Calculated properties

r²SCAN gives a neutral Cu vacancy in Th2Cu3Ag (space group P6/mmm) (Cu-rich) a defect formation enthalpy ΔHf of 1.19 eV.

r²SCAN predicts that CaMg9Pt2 (space group I41/amd) has an absorption cross section per particle volume (C_abs/V) for a small sphere immersed in water, 400 to 700 nm of 22 μm²/μm³ and an absorption cross section per particle volume (C_abs/V) for a small sphere immersed in water, 700 to 1350 nm of 3.0 μm²/μm³.

r²SCAN gives Ti5VC4 (space group C2/m) an imaginary part of the dielectric constant due to interband transitions at 3 eV of 13 and an imaginary part of the dielectric constant due to interband transitions at 5 eV of 9.1.

r²SCAN gives the (11-20) surface of CaZnGe (space group P63/mmc) (4.2 Å film) a surface ionization potential (IP) of 3.28 eV.

r²SCAN predicts that HfSiO4 (space group I41/amd) (temperature: 300) has a phonon thermal conductivity along the c axis at 300 K from r2SCAN Boltzmann transport calculations of 22.25 W/m-K. Experimentally, it has a thermal conductivity of 13.3 W/(m K) (polycrystal, 97.6% dense, 303 K, laser flash and hot disk).

PET-OMAD-S (machine-learned potential) gives ZnZrPd2 (space group P63/mmc) a lowest zone-centre optic mode frequency (negative when imaginary) of 69.46 cm^-1.

r²SCAN predicts that Cu3ScO6 (space group Cmmm) has a C44 of 46.3 GPa, a C55 of 62.2 GPa and a C66 of 109 GPa.

r2SCAN+rVV10 predicts that CdGa4Sb4S (space group R3m) (T/K = 600) has a phonon frequency at 50% of cumulative κ_lat (grain size 100 nm) of 55 cm^-1 and a phonon frequency at 90% of cumulative κ_lat (grain size 100 nm) of 105 cm^-1.

r2SCAN+rVV10 gives HfMoS2Te2 (space group P-6m2) a volumetric mass density of 6.903 g/cc, an average nearest-neighbour interatomic distance of 2.642 Å, a unit-cell parameter a of 3.530 Å, a lattice parameter c of 13.24 Å and an average distance from the Hf site to its 6 nearest neighbors of 2.564 Å.

r2SCAN+rVV10 shifted to the HSE06 gap gives RbK5O3 (space group C2/m) a calculated absorption onset energy minus bandgap of 0.25 eV, a direct absorption edge (α = 10 μm⁻¹) of 2.73 eV, an optical absorption coefficient for vertical transitions at a wavelength of 589 nm of 3.1 per μm and a maximum theoretical PV efficiency for a 0.5-micrometer-thick absorber (direct absorption only) of 19.9 %.

r2SCAN+rVV10 gives WMo3Te4S4 (space group P-6m2) a main component Vzz of the EFG tensor at W of -20.3 ×10²¹ V/m² and an EFG asymmetry parameter η at the W site of 0.00.

PBEsol predicts that PtTe2 (space group P-3m1) ((0001)-plane biaxial strain: -2.4%, cell clamped out of plane) has a lowest zone-centre optic mode frequency (negative when imaginary) of 113.4 cm^-1.

HSE06 gives Tl3TaSeS3 (space group R3m) a calculated band gap of 2.85 eV.

r2SCAN+D4 gives the Nb4S(001) surface (space group P4/nmm) a specific surface energy of 0.27 J m-2.

HSE06+D3 gives C10H6S2 (space group P-1) (on the lattice of C10H6Se2) (remark: doubtful) a direction-averaged hole mass mh (harmonic mean) of 3.676 m_e.

r²SCAN gives Ba2PtCu3Sb4 (space group P-4m2) a first-neighbor distance r(Cu–Sb) of 2.67 Å, a first-neighbor distance r(Pt–Sb) of 2.71 Å and a first-neighbor distance r(Ba–Pt) of 3.50 Å.